First-principles data

Ti-Nb-V-Zn compound TiNbVZn (space group P4mm, no. 99) | r²SCAN | enthalpy of formation: -0.07 eV atom⁻¹
Sr-Ca-Ir-Rh compound SrCaIr3Rh (space group R-3m, no. 166) | BLYP (remark: doubtful: it includes the strain energy of another functional's geometry) | enthalpy of formation: -0.51 eV atom⁻¹
ordered Hf0.6Zr0.4SSe (space group Cm, no. 8) | HSE06+D3(BJ) (remark: doubtful: it includes the strain energy of another functional's geometry) | enthalpy of formation: -1.69 eV atom⁻¹
Zr-Pd compound ZrPd3 (space group I4/mmm, no. 139) | BEEF-vdW (remark: doubtful: it includes the strain energy of another functional's geometry) | enthalpy of formation: -0.73 eV atom⁻¹; vs experiment: ZrPd3 (P63/mmc): formation enthalpy -337.6 kJ/mol, or -0.8747 eV/atom (powder, direct synthesis calorimetry)
Zr-Ta-Pd compound ZrTaPd8 (space group Cmmm, no. 65) | r2SCAN-L (remark: doubtful: it includes the strain energy of another functional's geometry) | enthalpy of formation: -0.22 eV atom⁻¹
rubidium plutonium ruthenium oxide Rb2Pu3RuO12 (space group P2, no. 3) | r²SCAN | enthalpy of formation: -2.31 eV atom⁻¹
Rb4InHfZr2SbO12 (space group P3m1) | r²SCAN | enthalpy of formation: -2.60 eV atom⁻¹
PtSrP2O7 (space group Imma, no. 74) | r²SCAN | enthalpy of formation: -2.33 eV atom⁻¹
hafnium selenide Hf3Se2 (space group I4/mmm, no. 139) | r2SCAN+D3(BJ) | enthalpy of formation: -1.09 eV atom⁻¹
Nb-W-Mo compound Nb6W2Mo (space group C2/m, no. 12) | r²SCAN | enthalpy of formation: -0.03 eV atom⁻¹
Ba3Y4O9 (space group R3) | LDA (remark: doubtful: it includes the strain energy of another functional's geometry) | enthalpy of formation: -3.53 eV atom⁻¹
W2MoVO8 (space group Cmm2) | HSE06 (remark: doubtful: it includes the strain energy of another functional's geometry) | enthalpy of formation: -2.02 eV atom⁻¹
CdTm2S4 thiospinel | HSE06+D3 | enthalpy of formation: -1.94 eV atom⁻¹
Sr2PI (space group R-3m, no. 166) | PET-OMat-S (machine-learned potential) | enthalpy of formation: -1.49 eV atom⁻¹
La-Cd-Sn compound La3Cd2Sn4 (space group C2/m, no. 12) | r²SCAN | enthalpy of formation: -0.67 eV atom⁻¹
rubidium hafnium oxide Rb4HfO4 (space group P-1, no. 2) | r²SCAN | enthalpy of formation: -2.22 eV atom⁻¹